* tetragonal CaGa<sub>2</sub>S<sub>4</sub> (space group I4/m, tetragonal): DFT (PBEsol) C<sub>33</sub> 94.49 GPa, C<sub>44</sub> 7.31 GPa, Poisson's ratio (Voigt–Reuss–Hill average) 0.239, aggregate compressional wave velocity V<sub>P</sub> 3.667 km s⁻¹, transverse sound velocity v<sub>t</sub> of the polycrystalline aggregate 2.147 km s⁻¹, Debye temperature from elastic wave velocities 249.3 K
* cubic Cr<sub>3</sub>Si (space group Pm-3n, cubic): DFT-LDA C<sub>33</sub> 542 GPa, C<sub>44</sub> 158 GPa, C<sub>66</sub> 158 GPa [experiment: C44 129 GPa]
* cubic GdB<sub>6</sub> (space group Pm-3m, cubic): BEEF-vdW C<sub>33</sub> 459 GPa, C<sub>44</sub> 53.4 GPa, C<sub>66</sub> 53.4 GPa [experiment: C44 42 GPa (single crystal, 200 K, ultrasonic)]
* hexagonal KLuO<sub>2</sub> (space group P6<sub>3</sub>/mmc, hexagonal), at 10 GPa: DFT (PBEsol) C<sub>33</sub> 222.7 GPa, C<sub>44</sub> 58.43 GPa, Poisson's ratio (Voigt–Reuss–Hill average) 0.275, aggregate compressional wave velocity V<sub>P</sub> 5.603 km s⁻¹, transverse sound velocity v<sub>t</sub> of the polycrystalline aggregate 3.124 km s⁻¹, Debye temperature from elastic wave velocities 432.0 K
* Hf2Ta3V2C7 (space group R3m): DFT (PBEsol) C<sub>33</sub> 526.2 GPa, C<sub>44</sub> 236.4 GPa, Poisson's ratio (Voigt–Reuss–Hill average) 0.222
* trigonal Ca<sub>2</sub>Ni<sub>3</sub> (space group P-3m1, trigonal): hybrid DFT (HSE06) C<sub>33</sub> 54.30 GPa, C<sub>44</sub> 8.04 GPa, Poisson's ratio (Voigt–Reuss–Hill average) 0.286
* CsCl-type TmCd (space group Pm-3m): HSE06+D3 C<sub>33</sub> 95.5 GPa, C<sub>44</sub> 62.9 GPa, C<sub>66</sub> 62.9 GPa
* perovskite NaOsO<sub>3</sub>: revTPSS C<sub>33</sub> 249 GPa, C<sub>44</sub> 66.6 GPa, C<sub>66</sub> 71.7 GPa
* Hf5Fe4Ga (space group P4/mmm): DFT-LDA C<sub>33</sub> 209.7 GPa, C<sub>44</sub> 63.77 GPa, maximum local spin moment 0.316 Bohr magnetons, Poisson's ratio (Voigt–Reuss–Hill average) 0.360, aggregate compressional wave velocity V<sub>P</sub> 4.389 km s⁻¹, transverse sound velocity v<sub>t</sub> of the polycrystalline aggregate 2.052 km s⁻¹
* spinel CdCr<sub>2</sub>Se<sub>4</sub> (space group Fd-3m, cubic): vdW-DF2 C<sub>33</sub> 76.4 GPa, C<sub>44</sub> 30.9 GPa, C<sub>66</sub> 30.9 GPa
* L10 NbIr: LAK C<sub>33</sub> 442 GPa, C<sub>44</sub> 120 GPa, C<sub>66</sub> 46.6 GPa
* MAX-phase V<sub>2</sub>GeC: vdW-DF3-opt2 C<sub>33</sub> 287 GPa, C<sub>44</sub> 155 GPa, C<sub>66</sub> 84.7 GPa
* Au8Sb (space group I4/mmm): DFT (PBEsol) C<sub>33</sub> 161.6 GPa, C<sub>44</sub> 24.52 GPa, Poisson's ratio (Voigt–Reuss–Hill average) 0.454, aggregate compressional wave velocity V<sub>P</sub> 3.123 km s⁻¹, transverse sound velocity v<sub>t</sub> of the polycrystalline aggregate 0.906 km s⁻¹, Debye temperature from elastic wave velocities 117.7 K
* LaRuSn (space group P4/nmm): DFT (PBEsol) C<sub>33</sub> 110.4 GPa, C<sub>44</sub> 10.23 GPa, direction-averaged Drude plasma frequency 2.792 eV, in-plane Drude plasma frequency 2.715 eV, Drude ħω_p (c-axis component) 2.940 eV, direction-averaged resistivity scaling figure of merit (ρ<sub>0λ</sub>) 16.36 10⁻¹⁶ Ω m²
* zinc-blende CuCl (space group F-43m): revPBE C<sub>33</sub> 48.7 GPa, C<sub>44</sub> 16.6 GPa, C<sub>66</sub> 16.6 GPa [experiment: C44 13.6 GPa (single crystal, 300 K)]